Computed values

BaNb2O6 (C2/m, #12) / DD-PBE0+SOC / calculated E_g (direct) 5.965 eV [observed: BaNb2O6 (C2221): band gap = 3.77 eV (powder, diffuse reflectance)]
BrCl3GaNa (Cm, #8), uniaxial strain ∥ [010]: -3.6% / HSE06 / calculated E_g (direct) 5.328 eV
AgBi2CuS2Te2 (C2, #5) / HSE06 / calculated E_g (direct) 0.953 eV / reciprocal of the direction-averaged inverse hole effective mass 0.560 m0
As2Se3 (C2/m, #12), +3% strain along [100], no Poisson relaxation / r2SCAN+D3(BJ) / calculated E_g (direct) 0.831 eV [observed: unstrained As2Se3 (phase not stated): smallest direct gap = 2.2 eV (single crystal, optical absorption and photoconduction)]
AuCs3K2Sb2 (R-3m, #166), biaxially strained by +2.4% in the (0001) plane / PBEsol+D3(BJ) / calculated E_g (direct) 1.163 eV
AsF6K(11-20) (R-3m, #166), 7.5 Å thick film / HSE06 / calculated E_g (direct) 8.390 eV
BrHgI (Cmc2_1, #36) / r2SCAN+D3(BJ) / calculated E_g (direct) 2.435 eV [observed: BrHgI (alloy, Cmc21): band gap = 2.7 eV (approximate absorption edge from UV-vis diffuse reflectance)]
HfIn2O5(001) (Cmcm, #63), 10.7 Å thick film / GW (G₀W₀@PBEsol) / calculated E_g (direct) 3.919 eV
NP3Pt2 (P2_1, #4), -4.5% strain along [010], no Poisson relaxation / PBE0 / calculated E_g (direct) 2.090 eV
Ge2STe (R3m, #160), under 2 GPa pressure / GLLB-SC / calculated E_g (direct) 0.817 eV
BaTaNO2 (P4mm) / PBEsol (remark: doubtful: two programs disagree under PBEsol) / calculated E_g (direct) 0.890 eV
BiNSr3 (P6_3/mmc, #194) / HISS+SOC / calculated E_g (direct) 0.814 eV [observed: BiNSr3 (Pm-3m): band gap = 0.89 eV (powder, diffuse reflectance)]
Al2GaInN4 (C2/m, #12), under 5 GPa pressure / evGW@r2SCAN / calculated E_g (direct) 3.909 eV
Ga5La3O14Sn (P321, #150), (0001) plane strained biaxially by -3%, remaining dimensions unchanged / HSE06 / calculated E_g (direct) 5.573 eV / total energy per atom referenced to zero strain 24.17 meV/atom / mean in-plane normal stress in the tension-positive convention -10.00 GPa [observed: unstrained Ga5La3O14Sn (langasite family, P321): band gap = 4.6 eV]
As4BeGeMgPb (C2, #5), in the MgBeSnPbAs4 lattice / SOGGA11-X / calculated E_g (direct) 2.110 eV
BeGeN2 (I-42d), +2.4% biaxial strain in the (001) plane / HSE03 / calculated E_g (direct) 3.986 eV [observed: unstrained BeGeN2 (Pmc21): band gap = 4.9 eV (powder, diffuse reflectance)]
CsTaCl6 (F-43m) / LDA / calculated E_g (direct) 2.418 eV
Au2HgS2Se2Si (Fmm2, #42), in the Ag2HgSiS2Se2 lattice / HSE06 / calculated E_g (direct) 0.447 eV
CaNaP (P4/nmm, #129) / rMGGAC / calculated E_g (direct) 2.130 eV
Mg3O4Zn (Imm2, #44) / HSE06 / calculated E_g (direct) 4.581 eV
zircon-type LuO4V / HSE06 / calculated E_g (direct) 4.481 eV [observed: band gap = 3.8 eV (single crystal)]
Ca2N3Nb (C2/c, #15) / HSEsol / calculated E_g (direct) 2.524 eV / reciprocal of the direction-averaged inverse hole effective mass 0.554 m0 / Hill shear modulus 56.87 GPa / Hill Young's modulus E_H 149.1 GPa / ν (Hill average) 0.311 / longitudinal wave velocity of the polycrystalline aggregate 7.215 km/s
beta-acetonitrile (C2H3N) (Cmc21) / HSE06+D3 / calculated E_g (direct) 8.418 eV
orthorhombic N2SiZn / HSEsol / calculated E_g (direct) 5.120 eV